Crystal; Space group; System; Method; Remark; Result; experiment
LiSrNiF₆; Cc; -; r²SCAN+U; -; "mass density 3.79 g/cm^3; decomposition energy (negative if stable) 15 meV/atom"; -
MnCrF₄; I4₁md; -; r²SCAN; -; "mass density 3.83 g/cm^3; decomposition energy (negative if stable) 68 meV/atom; cohesive energy 4.46 eV atom⁻¹"; -
AuCu3-type YIn₃; -; -; r²SCAN; -; "mean magnitude of the group velocity on the Fermi surface 6.782 10⁵ m/s; G_VRH 28.43 GPa; Hill Young's modulus E_H 73.70 GPa; elastic stiffness coefficient c11 97.73 GPa; elastic stiffness coefficient c12 41.52 GPa; elastic stiffness coefficient c44 28.65 GPa"; -
hexagonal YAlO₃; P6₃/mmc; -; r²SCAN; -; theoretical direct gap E_g^dir 4.70 eV; -
BiSbTe₃; R3m; free-standing 2D crystal, 1 layer thick; r²SCAN+rVV10; -; cleaving energy 0.31 J/m²; -
Si, doped with 10^20 cm⁻³ Ga, grown at 700 °C; -; -; r²SCAN; in holes, at the solubility limit; doping limit in cm⁻³ (log10) 19.67; -
W2VN3; P-6m2; -; PET-OMat-S (machine-learned potential); -; atomic volume 9.8 Å³/atom; -
cubic Pb₂MgWO₆; -; -; LDA; -; theoretical band-gap energy 2.29 eV; -
ZnSe; -; (111) in-plane biaxial strain of +1%; GGA-PBEsol; -; "softest optical mode frequency at q = 0 (negative if unstable) 205.6 1/cm; average lattice thermal conductivity at 300 K 18.85 W/m·K; in-plane (⊥ c) lattice thermal conductivity at 300 K 18.64 W/m·K; κ_ph ∥ c at 300 K 19.27 W/m·K; isotopically pure lattice thermal conductivity κ_pure at 300 K, averaged over x, y and z 19.84 W/m·K"; "unstrained ZnSe (F-43m): thermal conductivity 0.19 W/(cm K) (300 K, lattice part), thermal conductivity 19 W/(m K) (300 K); unstrained ZnSe (cubic, F-43m): thermal conductivity 18 W/(m K) (single crystal)"
CaMgGe₂O₆; R3̄; -; GGA-PBE; -; CBM effective mass 0.41 m₀; -
KTlSe2; I-42d; -; r²SCAN, averaged at 300 K; -; average effective mass of holes 0.70 m₀; -
2H-TaTe₂; -; -; rev-vdW-DF2; -; "mass density 9.13 g/cm^3; decomposition energy (negative if stable) 36 meV/atom; electronic density of states at the Fermi level N(E_F) 0.90 per eV per atom"; TaTe2 (phase not stated): density 9.4 g/cm³ (monoclinic)